Pu (ε, Im-3m, 2 atoms per cell, 773 K, X-ray diffraction) was studied experimentally, and its cell volume equals 48.15 Å³. As measured, H11C6Cl3O2 (P21, Z = 2, 293 K, diffraction) is found to have a cell volume of 472.6 Å³. SrAl2O4 (P21, Z = 4, diffraction) was studied experimentally, and its cell volume equals 383.8 Å³. CdS (P63mc, Z = 2, 298 K, powder X-ray diffraction) was studied experimentally, and its cell volume equals 99.41 Å³. SrZn2Ge2 (I4/mmm, Z = 2) was studied experimentally, and its cell volume equals 202.6 Å³. As measured, Sr2NiO3Cl (P4/nmm, Z = 2, 4 K, neutron powder diffraction) is found to have a cell volume of 211.7 Å³. As measured, LaNi5 (P6/mmm, Z = 1, polycrystal) is found to have a cell volume of 86.89 Å³. As measured, TiB2 (hexagonal, P6/mmm, Z = 1) is found to have a cell volume of 25.67 Å³. Bi4B2O9 (P21/c, 60 atoms per cell, diffraction) was studied experimentally, and its cell volume equals 812.8 Å³. As measured, SmSeF (PbFCl type, P4/nmm, 6 atoms per cell) is found to have a cell volume of 111.9 Å³. As2O3 (P21/c, Z = 4, diffraction) was studied experimentally, and its cell volume equals 308.2 Å³. PrPt5 (P6/mmm, 6 atoms per cell, diffraction) was studied experimentally, and its cell volume equals 108.6 Å³. C10H7F3N2O2 (P21, Z = 2, 293 K, diffraction) was studied experimentally, and its cell volume equals 560 Å³. As measured, DyVO4 (I41/amd, Z = 4, diffraction) is found to have a cell volume of 322.1 Å³. TbZnAsO (P4/nmm, 8 atoms per cell, powder) was studied experimentally, and its cell volume equals 138.4 Å³. As measured, Ga6Pu (Ga6Pu type, P4/nbm, Z = 2) is found to have a cell volume of 268.9 Å³. Na2Li5Sn4 (R-3m, hexagonal axes, 66 atoms per cell, diffraction) was studied experimentally, and its cell volume equals 1387 Å³. Li13Si4 (Pbam, 34 atoms per cell, diffraction) was studied experimentally, and its cell volume equals 538.4 Å³. Nb3Pb (Pm-3n, Z = 2, diffraction) was studied experimentally, and its cell volume equals 146.4 Å³. CsMnP (P4/nmm, Z = 2, diffraction) was studied experimentally, and its cell volume equals 160 Å³. Ti3Cu (tetragonal, P4/mmm, 4 atoms per cell) was studied experimentally, and its cell volume equals 61.11 Å³. As measured, CsMn4Cl9 (I41/a, 56 atoms per cell, single crystal, single-crystal X-ray diffraction) is found to have a cell volume of 1388 Å³. Mn3Pt (Pm-3m, Z = 1, diffraction) was studied experimentally, and its cell volume equals 56.31 Å³. Rb3CO3F (R-3c, hexagonal axes, Z = 6, diffraction) was studied experimentally, and its cell volume equals 908.3 Å³.